- wurtzite zinc telluride (space group #186), +1.2% (10-10) biaxial strain: r²SCAN (remark: without LO-TO splitting) highest zone-center phonon 175 cm⁻¹; vs experiment: unstrained ZnTe (zinc blende, F-43m): highest zone-centre phonon 177 cm⁻¹ (single crystal, 300 K, off-resonance Raman)
- FrKF2 (space group R-3m): PET-MAD-S 1.6 (machine-learned potential) (remark: without LO-TO splitting) highest zone-center phonon 211 cm⁻¹
- GaTiVO6 (space group P42nm): r²SCAN (remark: has imaginary modes; without LO-TO splitting) highest zone-center phonon 826 cm⁻¹
- intermetallic Ti4CuAg (space group #65): EAM (force field) (remark: doubtful: it relaxed to a cell whose proportions differ from the given one's by over 8%; without LO-TO splitting) highest zone-center phonon 279 cm⁻¹
- Ag3Si2 (space group R-3m): r²SCAN (remark: without LO-TO splitting) highest zone-center phonon 257 cm⁻¹
- Ti2PdNi3Al2 (space group P-4m2), +3% shear strain between [001] and [100]: PBEsol (remark: without LO-TO splitting) highest zone-center phonon 355 cm⁻¹
- ordered MgS0.75Te0.25 (space group #160): r²SCAN (remark: without LO-TO splitting) highest zone-center phonon 396 cm⁻¹
- intermetallic LaAuIn (space group #189): r²SCAN (remark: without LO-TO splitting) highest zone-center phonon 143 cm⁻¹
- Sn3HgS4 (space group P-43m): PET-OMAD-S (machine-learned potential) (remark: without LO-TO splitting) highest zone-center phonon 242 cm⁻¹
- NaAlTe2 (space group I-42d), on the lattice of AgAlTe2: PET-MAD-S 1.6 (machine-learned potential) (remark: without LO-TO splitting) highest zone-center phonon 348 cm⁻¹
- NbGe2 (space group I4/mmm), on the lattice of VGe2: HSE06 (remark: without LO-TO splitting) highest zone-center phonon 267 cm⁻¹
- NiAlAs (space group F-43m), on the lattice of NiAlP: PBEsol (remark: without LO-TO splitting) highest zone-center phonon 337 cm⁻¹
- gamma-lithium tetrathiophosphate: r²SCAN (remark: without LO-TO splitting) highest zone-center phonon 561 cm⁻¹
- L21 ZrPd2Sn: PET-MAD-S 1.6 (machine-learned potential) (remark: without LO-TO splitting) highest zone-center phonon 153 cm⁻¹
- Ba3Sr3P3ICl2 (space group #8), -3.6% (001) biaxial strain: HSE12 (remark: without LO-TO splitting) highest zone-center phonon 266 cm⁻¹
- intermetallic Co3Pd2 (space group #164): PET-OMat-S (machine-learned potential) (remark: without LO-TO splitting) highest zone-center phonon 276 cm⁻¹
- strontium metasilicate (space group #19): r²SCAN (remark: without LO-TO splitting) highest zone-center phonon 1052 cm⁻¹
- ordered Cd0.8Mg0.2S0.6Te0.4 (space group #160): PBEsol (remark: without LO-TO splitting) highest zone-center phonon 348 cm⁻¹
- D03 Fe3Ga, at 2 GPa: HISS (remark: doubtful: the result may have an error that comes from the set-up or the analysis; without LO-TO splitting) highest zone-center phonon 213 cm⁻¹
- intermetallic Ta3Ga (space group #123): PET-OMAD-S (machine-learned potential) (remark: without LO-TO splitting) highest zone-center phonon 198 cm⁻¹
- HgPSeS2 (space group #12): rVV10 (remark: without LO-TO splitting) highest zone-center phonon 534 cm⁻¹
- intermetallic AuCu4In (space group #216): PBEsol (remark: without LO-TO splitting) highest zone-center phonon 322 cm⁻¹
- TiWCu (space group I4mm): PBEsol (remark: without LO-TO splitting) highest zone-center phonon 259 cm⁻¹
- KOH·H2O (space group P21/c): r²SCAN (remark: without LO-TO splitting) highest zone-center phonon 3682 cm⁻¹
- tin molybdenum telluride (SnMoTe4) (space group #59): rVV10 (remark: without LO-TO splitting) highest zone-center phonon 202 cm⁻¹
- tantalum vanadium carbide (TaVC2) (space group #166): r²SCAN (remark: without LO-TO splitting) highest zone-center phonon 709 cm⁻¹
- BaBi5 (space group Immm): SevenNet-0 (machine-learned potential) (remark: doubtful: it relaxed to a cell whose proportions differ from the given one's by over 8%; without LO-TO splitting) highest zone-center phonon 78 cm⁻¹
- ordered Mg0.4Cd0.6S0.6Te0.4 (space group #160), uniaxial strain ε = -0.8% along [11-20]: r²SCAN (remark: without LO-TO splitting) highest zone-center phonon 368 cm⁻¹
- strontium yttrium niobate (space group #201): r²SCAN (remark: has imaginary modes; without LO-TO splitting) highest zone-center phonon 802 cm⁻¹
- aluminium thiophosphate (space group #82): r²SCAN (remark: without LO-TO splitting) highest zone-center phonon 547 cm⁻¹
- LiHg2TlSe2O2 (space group #5): MACE-MPA-0 (machine-learned potential) (remark: without LO-TO splitting) highest zone-center phonon 435 cm⁻¹
- La2Si4CN6 (space group #62): r²SCAN (remark: has imaginary modes; without LO-TO splitting) highest zone-center phonon 1033 cm⁻¹